Bi10Te3 in R-3m / r²SCAN+rVV10 / phonon contribution to the entropy (T = 50 K) 173 J/(mol K) / phonon contribution to the entropy (T = 100 K) 354 J/(mol K) / phonon contribution to the entropy (T = 200 K) 564 J/(mol K) / phonon contribution to the entropy (T = 298 K) 692 J/(mol K) / phonon contribution to the entropy (T = 600 K) 916 J/(mol K) / phonon contribution to the entropy (T = 1000 K) 1082 J/(mol K)
hexagonal AlV4C2S in P-6m2 / DFT-r2SCAN / distance to the convex hull 94 meV atom⁻¹ / E_coh 5.76 eV/atom / density of states at the Fermi level 0.65 per eV per atom / bare Sommerfeld coefficient 12.24 mJ/(mol K²) / ρ_calc 5.15 g cm⁻³
trigonal Sn4Ni in P3121 / PBEsol+DMFT / coefficient of the T-linear term in the electronic heat capacity 4.950 mJ/(mol K²)
orthorhombic IrYbSb in Pnma / DFT-r2SCAN / distance to the convex hull 0.0 meV atom⁻¹ / E_coh 4.77 eV/atom / density of states at the Fermi level 1.48 per eV per atom / bare Sommerfeld coefficient 10.47 mJ/(mol K²) / ρ_calc 12.81 g cm⁻³ / E_form (SOC) -0.879 eV/atom
orthorhombic Pd2AcSr in Amm2 / DFT-r2SCAN / distance to the convex hull 0.0 meV atom⁻¹ / E_coh 4.12 eV/atom / density of states at the Fermi level 0.52 per eV per atom / bare Sommerfeld coefficient 4.88 mJ/(mol K²) / ρ_calc 7.90 g cm⁻³ / E_form (SOC) -0.737 eV/atom
orthorhombic ZnMgTe2 in Pmn21 / r²SCAN+rVV10 / constant-volume heat capacity at 50 K 40.4 J/(mol K) / constant-volume heat capacity at 100 K 69.2 J/(mol K) / constant-volume heat capacity at 200 K 89.6 J/(mol K) / constant-volume heat capacity at 298 K 94.8 J/(mol K) / constant-volume heat capacity at 600 K 98.4 J/(mol K) / constant-volume heat capacity at 1000 K 99.2 J/(mol K)
tetragonal Be3AuIr2 in P4/mmm / DFT-r2SCAN / distance to the convex hull 0.0 meV atom⁻¹ / E_coh 5.36 eV/atom / density of states at the Fermi level 0.17 per eV per atom / bare Sommerfeld coefficient 2.46 mJ/(mol K²) / ρ_calc 14.69 g cm⁻³ / E_form (SOC) -0.511 eV/atom
TaV14W in Cmmm / DFT-r2SCAN / distance to the convex hull 49 meV atom⁻¹ / E_coh 5.08 eV/atom / density of states at the Fermi level 1.26 per eV per atom / bare Sommerfeld coefficient 47.5 mJ/(mol K²) / ρ_calc 8.07 g cm⁻³ / E_form (SOC) 0.000 eV/atom
monoclinic TiZr2S6 in C2/m / r²SCAN+rVV10 / constant-volume heat capacity at 50 K 42.3 J/(mol K) / constant-volume heat capacity at 100 K 107.1 J/(mol K) / constant-volume heat capacity at 200 K 178.2 J/(mol K) / constant-volume heat capacity at 298 K 201.6 J/(mol K) / constant-volume heat capacity at 600 K 218.7 J/(mol K) / constant-volume heat capacity at 1000 K 222.3 J/(mol K)
NiP2 in Pnnm / DFT-PBEsol / min. optical phonon freq. at Γ (imag. as negative) 163.1 1/cm / coefficient of linear expansion at 300 K averaged over the three principal axes 7.038 10⁻⁶/K / macroscopic Grüneisen parameter at 300 K 1.293 / Cp at 300 K 63.39 J/(mol K) / standard entropy at 298.15 K 59.19 J/(mol K) [measured: NiP2 (C2/c): standard entropy 73.3 J/(mol K) (298 K); NiP2 (cubic pyrite type, Pa-3): heat capacity 66.96 J/(mol K) (ceramic, 303.64 K, calorimetry with 4He cooling)]
tetragonal CoTiZr in P4/nmm / DFT-r2SCAN / distance to the convex hull 72 meV atom⁻¹ / E_coh 5.23 eV/atom / density of states at the Fermi level 0.85 per eV per atom / bare Sommerfeld coefficient 6.03 mJ/(mol K²) / ρ_calc 6.52 g cm⁻³
monoclinic CrAg2H2F8 in C2/m / r²SCAN+U / distance to the convex hull 5 meV atom⁻¹ / density of states at the Fermi level 0.26 per eV per atom / bare Sommerfeld coefficient 8.1 mJ/(mol K²) / ρ_calc 4.69 g cm⁻³
ZnV2C MAX phase / r²SCAN+DMFT at 600 K with a fixed double counting / DMFT magnetic-ion character of the band-edge states (lesser of the two edge values, 0 if there is no gap or a broad band defines it) 0.00 % / electronic heat capacity coefficient by DMFT 4.48 mJ/(mol K²)
Sc4SiAsTe2 in P2/m / DFT-r2SCAN / distance to the convex hull 21 meV atom⁻¹ / E_coh 4.84 eV/atom / density of states at the Fermi level 0.33 per eV per atom / bare Sommerfeld coefficient 6.16 mJ/(mol K²) / ρ_calc 4.85 g cm⁻³ / E_form (SOC) -1.308 eV/atom
CsCl-type GaRu, element: Ru / r²SCAN, harmonic / upper-to-lower edge frequency ratio of the lowest phonon band gap (r2SCAN, 1 if no gap) 1 / r2SCAN zero-point vibrational energy 31.1 meV atom⁻¹ / vib. entropy (298 K, r2SCAN) 65.2 J/(mol K) / average vibrational frequency of Ru (r2SCAN) 148 1/cm / Ru-sublattice mean force constant at the r2SCAN level 148 N/m / one-dimensional root-mean-square displacement of ruthenium at 0 K from r2SCAN 0.0358 Å
monoclinic HgHo2O4 in C2/m / DFT-r2SCAN / phonon contribution to the entropy (T = 50 K) 19.6 J/(mol K) / phonon contribution to the entropy (T = 100 K) 56.7 J/(mol K) / phonon contribution to the entropy (T = 200 K) 123.9 J/(mol K) / phonon contribution to the entropy (T = 298 K) 177.1 J/(mol K) / phonon contribution to the entropy (T = 600 K) 286.3 J/(mol K) / phonon contribution to the entropy (T = 1000 K) 372.4 J/(mol K)
tetragonal InZnMg2 in P4/mmm / DFT-r2SCAN / distance to the convex hull 69 meV atom⁻¹ / E_coh 1.90 eV/atom / density of states at the Fermi level 0.34 per eV per atom / bare Sommerfeld coefficient 3.20 mJ/(mol K²) / ρ_calc 4.74 g cm⁻³
orthorhombic Co5Si in Cmmm, in the Co5Ge lattice / PBEsol+DMFT / coefficient of the T-linear term in the electronic heat capacity 52.704 mJ/(mol K²)
tetragonal RhFeBaAs2 in I-4m2 / PBEsol+DMFT / coefficient of the T-linear term in the electronic heat capacity 8.590 mJ/(mol K²)
Au2In2Sn in Cmcm / DFT-r2SCAN / distance to the convex hull 32 meV atom⁻¹ / E_coh 3.19 eV/atom / density of states at the Fermi level 0.33 per eV per atom / bare Sommerfeld coefficient 3.95 mJ/(mol K²) / ρ_calc 10.12 g cm⁻³ / E_form (SOC) -0.225 eV/atom
tetragonal Ga2Ca2Sr in P4/mbm / DFT-r2SCAN / distance to the convex hull 82 meV atom⁻¹ / E_coh 2.69 eV/atom / density of states at the Fermi level 0.60 per eV per atom / bare Sommerfeld coefficient 7.05 mJ/(mol K²) / ρ_calc 3.40 g cm⁻³
tetragonal SnIn2Te in I-42d / r²SCAN+rVV10 / constant-volume heat capacity at 50 K 51.2 J/(mol K) / constant-volume heat capacity at 100 K 79.6 J/(mol K) / constant-volume heat capacity at 200 K 94.0 J/(mol K) / constant-volume heat capacity at 298 K 96.8 J/(mol K) / constant-volume heat capacity at 600 K 99.2 J/(mol K) / constant-volume heat capacity at 1000 K 99.6 J/(mol K)
orthorhombic MoCrAs2 in Pmc21 / PBEsol+DMFT / coefficient of the T-linear term in the electronic heat capacity 15.996 mJ/(mol K²)
ScMgZnSn in Pmmm / DFT-r2SCAN / distance to the convex hull 29 meV atom⁻¹ / E_coh 3.03 eV/atom / density of states at the Fermi level 0.31 per eV per atom / bare Sommerfeld coefficient 2.92 mJ/(mol K²) / ρ_calc 5.30 g cm⁻³ / E_form (SOC) -0.408 eV/atom